Simulation summary

* BaPt2Zn4 [P42/mnm]: r2SCAN V/N 18 A^3/atom
* orthorhombic Mo4InB4 (molybdenum indium boride) [Immm]: r2SCAN V/N 12 A^3/atom
* tetragonal BaAu4Ge3 (barium gold germanide) [P4/mmm]: r2SCAN V/N 22 A^3/atom
* orthorhombic C4H4CuN3O3 [Pnma]: r2SCAN+rVV10 V/N 10 A^3/atom [experimental value: volume = 10.56 Å³/atom (293 K, diffraction)]